DFT results

[r2SCAN] monoclinic NbLaCa₂O₆ in C2/m, #12: atomic volume = 14 Å³ per atom
[r2SCAN] LaMgB5O10 in P21/c: atomic volume = 9 Å³ per atom [experimental value: volume 9.40 Å³/atom (diffraction)]
[r2SCAN] cubic Cs₂O in Fm3̄m, #225: atomic volume = 31 Å³ per atom [experimental value: Cs2O (R-3m): volume 33.10 Å³/atom (diffraction)]
[r2SCAN] D022 Al₃Nb in I4/mmm, #139: atomic volume = 16 Å³ per atom
[PET-OMAD-S (machine-learned potential)] orthorhombic AlK₃P₂ in Ibam, #72: atomic volume = 28 Å³ per atom [experimental value: AlK3P2 (P-1): volume 29.67 Å³/atom (diffraction)]
[r2SCAN] trigonal Zn₂LaSrSi₂ in P3̄m1, #164, +1.5% biaxial strain in the (0001) plane: atomic volume = 24 Å³ per atom
[r2SCAN] monoclinic Cs₃Pb₂C₃O₉I in C2/m, #12: atomic volume = 22 Å³ per atom
[r2SCAN] Na2LaBiSe4 in P2/m: atomic volume = 28 Å³ per atom
[r2SCAN] tetragonal V₂Ba₂O₅ in P4/mmm, #123: atomic volume = 14 Å³ per atom
[LDA] tetragonal ordered Cs₁.₅Rb₀.₅Te in P4̄m2, #115, at 0.5 GPa: atomic volume = 50 Å³ per atom
[HSE06] Ta3VO10 in P1: atomic volume = 12 Å³ per atom
[HSE06] GaAl3P2Sb2 in Cm: atomic volume = 24 Å³ per atom